Computed values

Ti2N2IBr (Pmmn) by r2SCAN meta-GGA => volume 20.4 Å³ per atom
Ca4SeS3 (Pm-3m) by DFT (PBEsol) => electron effective mass 0.39 electron masses
AlAg3 (Pm-3m) by DFT (PBEsol) (remark: doubtful) => elastic Debye temperature 256.8 K
Os-In-Ga compound OsIn2Ga (P4_2/mnm) by DFT (PBE) => density 9.34 g/cm³, energy above competing phases 22 meV/atom, cohesive energy 3.98 eV/atom
beryllium zinc sulfide (BeZnS2) (P3m1) by DFT (PBEsol) => bulk modulus 85 GPa
barium iridium thallium hydride (BaIrTlH6) (F-43m) by r2SCAN meta-GGA => volume 14.5 Å³ per atom
Hg2SeS (P-4m2) by scattering in proportion to the density of states in r2SCAN with spin-orbit coupling => Seebeck coefficient without doping at 300 K, with scattering in proportion to the density of states -76 μV/K, Seebeck coefficient with 10²⁰ holes per cm³ at 300 K, with scattering in proportion to the density of states -67 μV/K
ruthenium diboride (Fddd) by r2SCAN meta-GGA (remark: doubtful) => density of states within about 0.2 eV of the Fermi level 0.038 states/eV per atom
Y-Al compound YAl (Pm-3m) by PET-OMAD, quasi-harmonic to first order, on a structure that the potential relaxed and DFT didn't => mean linear thermal expansion at 300 K by a learned potential 13.3 10⁻⁶/K, mean linear thermal expansion from 300 to 1000 K by a learned potential 14.0 10⁻⁶/K, mean Grüneisen parameter at 300 K by a learned potential 1.40, thermal pressure coefficient at 300 K by a learned potential 2.38 MPa/K, thermal expansion along a at 300 K by a learned potential 13.3 10⁻⁶/K, thermal expansion along b at 300 K by a learned potential 13.3 10⁻⁶/K
4H diamond (C) (P63/mmc) by DFT (PBEsol) => elastic constant C33 1279 GPa, elastic constant C44 479.4 GPa, Poisson's ratio (Hill average) 0.078, Vickers hardness (empirical estimate) 80.05 GPa, longitudinal speed of sound in a polycrystal 18.08 km/s, transverse speed of sound in a polycrystal 12.23 km/s; vs experiment: C (Fd-3m): Poisson's ratio 0.0691 (single crystal); C (diamond, Fd-3m): hardness 8000 kgf/mm², longitudinal speed of sound 17.5 km/s, transverse speed of sound 12.3 km/s (derived from measured elastic constants)
TlGe3TeBr5 (P3m1) by optB86b-vdW => density 5.22 g/cm³, energy above competing phases 94 meV/atom
lithium lutetium sulfide (LiLuS2) (R-3m) by DD-r2SCANH with spin-orbit coupling => theoretical band gap 3.52 eV
LuCuSi (P63mc) by r2SCAN meta-GGA => shear modulus 65 GPa, Young's modulus 161 GPa
α-magnesium hydride (P4_2/mnm) by DD-r2SCANH => excess of the least direct gap over the band gap by DD-r2SCANH 0.98 eV
Li-Ca-Mg compound LiCa2Mg (P4/mmm) by r2SCAN meta-GGA => volume 31.8 Å³ per atom
potassium silver niobium oxide (K2AgNbO4) (Amm2) by DD-r2SCANH with spin-orbit coupling => excess of the least direct gap over the band gap by DD-r2SCANH 0.37 eV